Computed values

Compound; Symmetry; System; Method; Result; experiment
half-Heusler SnCoV; -; -; DFT (r2SCAN); "lattice parameter along the a axis 5.764 Å; ρ_calc 7.929 g/cc; nearest-neighbor distance averaged over all atoms 2.496 Å"; -
Y-Zr-Rh compound Y3ZrRh4; No. 123; -; DFT (r2SCAN); "lattice parameter along the a axis 3.351 Å; c 13.83 Å"; -
Ta-Nb-W-Mo compound Ta2NbW3Mo6; No. 71; -; DFT (r2SCAN); "lattice parameter along the a axis 4.508 Å; unit-cell edge length b 6.370 Å; c 13.51 Å; ρ_calc 13.54 g/cc; nearest-neighbor distance averaged over all atoms 2.755 Å; closest atom–atom distance 2.752 Å"; -
NbI5 (niobium pentaiodide); No. 2; -; revTPSS; "lattice parameter along the a axis 7.293 Å; unit-cell edge length b 7.836 Å; c 10.513 Å; angle between the b and c axes 109.51 degrees; β 91.16 degrees; angle between the a and b axes 115.86 degrees"; a = 7.591, b = 10.322, c = 6.977 Å (X-ray diffraction, on the paper's own axes)
AlGa3BAs5; No. 8; Si_Ga (site 2 of 3), 1/15 substitution; DFT (r2SCAN); "lattice parameter along the a axis 12.83 Å; unit-cell edge length b 3.905 Å; c 9.496 Å; average bond length at the dopant site (4 nearest neighbors) 2.380 Å; relative change in mean atomic volume -0.004 %"; -
Ca2ScPd4Ge3 (calcium scandium palladium germanide); No. 115; -; DFT (r2SCAN); "lattice parameter along the a axis 4.200 Å; c 10.93 Å"; -
RbBiGeS4; P21/c; -; hybrid DFT (HSE06); "lattice parameter along the a axis 6.713 Å; unit-cell edge length b 6.997 Å; c 18.253 Å; β 108.01 degrees"; -
Ti-V-Ir compound Ti2VIr3; No. 123; -; DFT (r2SCAN); "lattice parameter along the a axis 2.863 Å; c 10.63 Å; ρ_calc 13.79 g/cc; nearest-neighbor distance averaged over all atoms 2.674 Å; closest atom–atom distance 2.646 Å"; -
Fe2P-type Pt2Ge; P-62m; -; DFT-PBEsol; "lattice parameter along the a axis 6.769 Å; c 3.451 Å"; a = 6.68, c = 3.53 Å (Fe2P type)
Hf-Cr-Mn compound Hf2CrMn; No. 225; -1% uniaxial deformation along [111]; DFT-PBEsol; "lattice parameter along the a axis 6.329 Å; ρ_calc 12.16 g/cc; nearest-neighbor distance averaged over all atoms 2.715 Å; minimum first-shell distance around Cr 2.718 Å; first-shell Cr bond distance (max.) 2.748 Å; average strain perpendicular to the loading direction 0.337 %"; -
wurtz-kesterite copper zinc silicon sulfide; -; -2% uniaxial deformation along [100]; DFT (r2SCAN); "lattice parameter along the a axis 5.990 Å; unit-cell edge length b 6.402 Å; c 9.525 Å; ρ_calc 4.077 g/cc; nearest-neighbor distance averaged over all atoms 2.193 Å; minimum first-shell distance around Zn 2.310 Å"; "Cu2ZnSiS4 (Pc): a = 6.134 Å (synchrotron powder X-ray diffraction, on the paper's own axes); unstrained Cu2ZnSiS4 (orthorhombic wurtz-stannite, Pmn21): density = 3.94 g/cm³ (observed)"
hexagonal YAlO3; P63/mmc; -; SCAN; "lattice parameter along the a axis 3.448 Å; c 11.357 Å"; a = 3.68, c = 10.52 Å ((1,0)-type)